Values from experiment

composition	volume of the unit cell (experimental)
Cs2MoS4 (Pnma, Z = 4, diffraction)	930.7 Å³, or 33.24 Å³ per atom